DFT results

* Hf4ZnC2Sb (space group P-6m2), Ta substituting for Hf (site 1 of 2), 1 in 16: DFT-PBEsol ΔE_sub 0.78 eV
* gahnite (ZnAl2O4): PET-OMAD-S (machine-learned potential) wavenumber of the lowest-lying optical phonon at the Brillouin zone centre (negative if imaginary) 185.5 cm-1
* hexagonal Fe2Si (space group No. 189), (10-10) facet, 11.1 Å thick: DFT-r2SCAN DOS near E_F (about ±0.2 eV) 0.519 states/eV per atom, DOS spin polarization near E_F -43.44 %, largest local magnetic moment (spin contribution) 2.762 μ_B
* rhombohedral Mg9Ge5 (space group No. 148): DFT-HSE06 calculated E_gap 0.36 eV
* trigonal Nb2C (space group No. 164), under uniaxial strain of -3.6% in the [0001] direction: CHGNet 0.3.0 (machine-learned potential) mean atomic volume 14.4 A^3/atom
* InGaN2 (space group Cm): r2SCAN+D4 calculated E_gap 0.85 eV; vs measured: In0.5Ga0.5N (alloy, wurtzite, P63mc): band gap 1.75 eV (film, 295 K, optical absorption)
* hexagonal HfZnAl (space group No. 187): DFT-r2SCAN partial DOS of Hf 5d states at E_F per eV and Hf atom 0.68, partial DOS of Zn 3d states at E_F per eV and Zn atom 0.017, partial DOS of Al 3p states at E_F per eV and Al atom 0.12
* rhombohedral HgBe3S2Te2 (space group No. 160): DFT-PBEsol DOS near E_F (about ±0.2 eV) 0.190 states/eV per atom
* orthorhombic Zr4Mo4Al3Ga (space group No. 38): DFT-r2SCAN wavenumber of the lowest-lying optical phonon at the Brillouin zone centre (negative if imaginary) 38.75 cm-1
* Zn2SiO4 (space group I-42m): DFT-r2SCAN rms vibrational amplitude of zinc in the c direction at 298 K 0.098 Å, Zn RMS displacement ⊥ c at 298 K 0.082 Å, rms vibrational amplitude of silicon in the c direction at 298 K 0.074 Å, Si RMS displacement ⊥ c at 298 K 0.075 Å, rms vibrational amplitude of oxygen in the c direction at 298 K 0.095 Å, O RMS displacement ⊥ c at 298 K 0.087 Å
* Li2YNpO6 (space group R-3): r2SCAN shifted to the HSE06 gap with spin–orbit coupling n(0) 2.07, high-frequency dielectric constant 4.28, n at 589 nm 2.16, long-wavelength refractive-index anisotropy 0.038, optical anisotropy Δn (589 nm) 0.059, Abbe coefficient 12
* rhombohedral Mg2InUS6 (space group No. 146): r2SCAN shifted to the HSE06 gap ordinary refractive index at 589 nm 2.66, refractive index at 589 nm for light polarized along c 2.69
* beta-BeO: Tersoff (force field) wavenumber of the lowest-lying optical phonon at the Brillouin zone centre (negative if imaginary) 189.5 cm-1
* α-Cu2As2O7: DFT-r2SCAN Néel temperature T_N 60 K, magnetic transition temperature from mean-field theory (MFT) 115 K, Weiss temperature θ_W -113 K; vs measured: Néel temperature 10 K (roughly, from the magnetic susceptibility, on a single crystal)
* tetragonal LaVO4 (space group No. 141), Rh(V) defect: the study of a defect (r2SCAN, along one configuration coordinate) FWHM of the defect emission band at 300 K 0.62 eV, total Huang-Rhys (HR) factor of the defect centre 9.9
* orthorhombic Pb3TiO6 (space group No. 36), hole transport: r2SCAN with spin–orbit coupling (remark: The undoped crystal's own electrons and holes change the coefficient by 10 μV/K or more up to 10¹⁸ per cm³ at 900 K, and the second set's often at heavier doping and lower temperature too. Those values hang on the gap, and on giving electrons and holes the same relaxation time. r2SCAN usually makes a gap too narrow. HSE06 gives these bands a gap of 1.93 eV) max. power factor/τ (T = 300 K) 12 ×10¹⁰ W/(m K² s), max. power factor/τ (T = 600 K) 16 ×10¹⁰ W/(m K² s), max. power factor/τ (T = 900 K) 17 ×10¹⁰ W/(m K² s)